K2NiCr2Se6 (space group C2/m, #12) / DFT-r2SCAN / TN: 20 K / magnetic transition temperature (MFA): 141 K / Weiss temperature: 63 K
ScMoO4 (space group Pbcn) / r2SCAN+U / TN: 59 K / magnetic transition temperature (MFA): 97 K / Weiss temperature: 88 K / energy width of the spin-wave spectrum: 97 meV / max. magnon speed: 4.4 km s⁻¹ / magnon velocity (minimum): 1.6 km s⁻¹
MgZnRhO4 (space group Imma, #74) / DFT-r2SCAN / TN: 48 K / magnetic transition temperature (MFA): 67 K / energy width of the spin-wave spectrum: 52 meV
huntite-type gadolinium iron borate / r2SCAN+U / TN: 38 K / magnetic transition temperature (MFA): 68 K / Weiss temperature: -62 K / energy width of the spin-wave spectrum: 8.8 meV / max. magnon speed: 0.88 km s⁻¹ / magnon velocity (minimum): 0.58 km s⁻¹; vs expt.: GdFe3(BO3)4 (P3121): Néel temperature = 37 K (for Fe, of the Fe moments, by specific heat and spectroscopy, on a single crystal)
CuCrS2 (space group R3m) / DFT-r2SCAN / TN: 56 K / magnetic transition temperature (MFA): 109 K / Weiss temperature: 85 K / energy width of the spin-wave spectrum: 32 meV / max. magnon speed: 1.9 km s⁻¹ / magnon velocity (minimum): 0.86 km s⁻¹; vs expt.: Néel temperature = 39 K, Curie-Weiss temperature = -118.5 K (for Cr, from the magnetic susceptibility, on a powder)
Pd2VO6 (space group P42/mnm, #136) / DFT-r2SCAN / TN: 7.8 K / magnetic transition temperature (MFA): 94 K / Weiss temperature: -84 K
Sr2Ag2IrO6 (space group C2/m, #12) / DFT-r2SCAN / TN: 28 K / magnetic transition temperature (MFA): 56 K / Weiss temperature: -72 K / energy width of the spin-wave spectrum: 11 meV / max. magnon speed: 7.8 km s⁻¹
Cd3MnTe4 (space group Pmm2, #25) / DFT-r2SCAN / TN: 46 K / magnetic transition temperature (MFA): 99 K / Weiss temperature: -103 K / energy width of the spin-wave spectrum: 10 meV / max. magnon speed: 7.0 km s⁻¹ / magnon velocity (minimum): 2.7 km s⁻¹
Sc5ZnIn4 (space group P4/mmm) / DFT-r2SCAN / TN: 202 K / magnetic transition temperature (MFA): 310 K / Weiss temperature: 216 K / energy width of the spin-wave spectrum: 840 meV
FrVP2S7 (space group C2, #5) / r2SCAN+rVV10 / TN: 5.0 K / magnetic transition temperature (MFA): 13 K / Weiss temperature: -15 K / energy width of the spin-wave spectrum: 3.6 meV / max. magnon speed: 2.6 km s⁻¹
Al4VO7 (space group Cmcm, #63) / r2SCAN+U / TN: 1.3 K / magnetic transition temperature (MFA): 4.0 K / Weiss temperature: -6.5 K / energy width of the spin-wave spectrum: 0.67 meV / max. magnon speed: 0.36 km s⁻¹
ScCo2NiB (space group P4/mmm, #123) / DFT-r2SCAN / TN: 392 K / magnetic transition temperature (MFA): 498 K / energy width of the spin-wave spectrum: 451 meV / max. magnon speed: 150 km s⁻¹ / magnon velocity (minimum): 66 km s⁻¹
LiTaMo2O6 (space group R3, #146) / r2SCAN+U / TN: 68 K / magnetic transition temperature (MFA): 97 K / Weiss temperature: -72 K / energy width of the spin-wave spectrum: 19 meV / max. magnon speed: 5.4 km s⁻¹
V2O3 (space group P-1) / r2SCAN+U / TN: 115 K / magnetic transition temperature (MFA): 193 K / Weiss temperature: 13 K / energy width of the spin-wave spectrum: 72 meV / max. magnon speed: 6.8 km s⁻¹ / magnon velocity (minimum): 1.3 km s⁻¹; vs expt.: V2O3 (R-3c): Néel temperature = 150 K, Curie-Weiss temperature = -600 K (metallic state)
AcMn3Cr4O12 (space group Im-3, #204) / r2SCAN+U / TN: 80 K / magnetic transition temperature (MFA): 137 K / Weiss temperature: 87 K / energy width of the spin-wave spectrum: 26 meV / max. magnon speed: 8.2 km s⁻¹
V4O5F7 (space group P1, #1) / r2SCAN+U / TN: 46 K / magnetic transition temperature (MFA): 191 K / Weiss temperature: 125 K / energy width of the spin-wave spectrum: 200 meV / max. magnon speed: 5.1 km s⁻¹ / magnon velocity (minimum): 1.5 km s⁻¹
Cs2Gd6N2Te7 (space group C2/m, #12) / r2SCAN+rVV10 / TN: 5.4 K / magnetic transition temperature (MFA): 9.2 K / Weiss temperature: -7.4 K / energy width of the spin-wave spectrum: 0.95 meV / max. magnon speed: 0.22 km s⁻¹ / magnon velocity (minimum): 0.18 km s⁻¹
CoW(PO4)2 (space group P21/m, #11) / r2SCAN+U / TN: 38 K / magnetic transition temperature (MFA): 65 K / Weiss temperature: -75 K / energy width of the spin-wave spectrum: 19 meV / max. magnon speed: 4.1 km s⁻¹ / magnon velocity (minimum): 1.9 km s⁻¹
In6ReO12 (space group R-3, #148) / DFT-r2SCAN / TN: 4.2 K / magnetic transition temperature (MFA): 5.6 K / Weiss temperature: -3.3 K / energy width of the spin-wave spectrum: 3.5 meV / max. magnon speed: 1.6 km s⁻¹ / magnon velocity (minimum): 1.2 km s⁻¹
MgV4O8 (space group C2, #5) / r2SCAN+U / TN: 68 K / magnetic transition temperature (MFA): 191 K / Weiss temperature: 44 K / energy width of the spin-wave spectrum: 138 meV / max. magnon speed: 7.8 km s⁻¹ / magnon velocity (minimum): 3.3 km s⁻¹
scheelite gadolinium niobate / DFT-r2SCAN / TN: 2.1 K / magnetic transition temperature (MFA): 3.2 K / Weiss temperature: -3.2 K / energy width of the spin-wave spectrum: 0.23 meV / max. magnon speed: 0.097 km s⁻¹ / magnon velocity (minimum): 0.07 km s⁻¹; vs expt.: GdNbO4 (C2/c): Néel temperature = 1.67 K
cubic CsFeO2 / DFT-r2SCAN / TN: 1150 K / magnetic transition temperature (MFA): 1780 K / Weiss temperature: -1700 K / energy width of the spin-wave spectrum: 206 meV / max. magnon speed: 67 km s⁻¹
AgNiSe2 (space group P63/mmc) / DFT-r2SCAN / TN: 300 K / magnetic transition temperature (MFA): 377 K / Weiss temperature: 285 K / energy width of the spin-wave spectrum: 324 meV / max. magnon speed: 37 km s⁻¹
V2ZnAl (space group P4/mmm, #123) / DFT-r2SCAN (remark: The state that began with all its spins parallel has lost its moments, and lies 133 meV per spin above this order in r2SCAN, which is far less than parallel spins do in the model. So its spins don't follow the model, and none of these values can be relied on) / TN: 1660 K / magnetic transition temperature (MFA): 2140 K / Weiss temperature: -1940 K / energy width of the spin-wave spectrum: 740 meV / max. magnon speed: 220 km s⁻¹ / magnon velocity (minimum): 180 km s⁻¹
Sr2NbO4 (space group I4/mmm) / DFT-r2SCAN / TN: 170 K / magnetic transition temperature (MFA): 267 K / Weiss temperature: 221 K / energy width of the spin-wave spectrum: 584 meV / max. magnon speed: 30 km s⁻¹
C4H4CoN2O6V2 (space group C2/c, #15) / r2SCAN+rVV10 / TN: 5.4 K / magnetic transition temperature (MFA): 7.7 K / Weiss temperature: -8.7 K / energy width of the spin-wave spectrum: 1.4 meV / max. magnon speed: 0.81 km s⁻¹ / magnon velocity (minimum): 0.48 km s⁻¹
CdI2-type TiCl2 (space group P-3m1) / r2SCAN+U+rVV10 / TN: 19 K / magnetic transition temperature (MFA): 70 K / Weiss temperature: -178 K; vs expt.: Néel temperature = 100 K (approximate)
Li2CoSn3O8 (space group R-3m) / r2SCAN+U / TN: 9.1 K / magnetic transition temperature (MFA): 14 K / Weiss temperature: -17 K / energy width of the spin-wave spectrum: 2.6 meV / max. magnon speed: 2.0 km s⁻¹ / magnon velocity (minimum): 0.79 km s⁻¹
Zr5VSb2 (space group I4/mcm, #140) / DFT-r2SCAN (remark: With all its spins parallel, the crystal lies 8.3 meV per spin above this order in r2SCAN, which is far less than in the model. So its spins don't follow the model, and none of these values can be relied on) / TN: 86 K / magnetic transition temperature (MFA): 257 K / Weiss temperature: -168 K / energy width of the spin-wave spectrum: 141 meV
Ba2BiCu3O6 (space group P4/mmm, #123) / DFT-r2SCAN / TN: 198 K / magnetic transition temperature (MFA): 351 K / Weiss temperature: -321 K / energy width of the spin-wave spectrum: 397 meV / max. magnon speed: 120 km s⁻¹
C8H4CuN2O4 (space group Pnma) / r2SCAN+rVV10 / TN: 15 K / magnetic transition temperature (MFA): 69 K / Weiss temperature: -73 K / energy width of the spin-wave spectrum: 35 meV / max. magnon speed: 19 km s⁻¹
NH4Co(HCO2)Cl2 (space group C2/c, #15) / r2SCAN+U+rVV10 / TN: 2.5 K / magnetic transition temperature (MFA): 12 K / Weiss temperature: -17 K / energy width of the spin-wave spectrum: 2.0 meV / max. magnon speed: 0.94 km s⁻¹ / magnon velocity (minimum): 0.20 km s⁻¹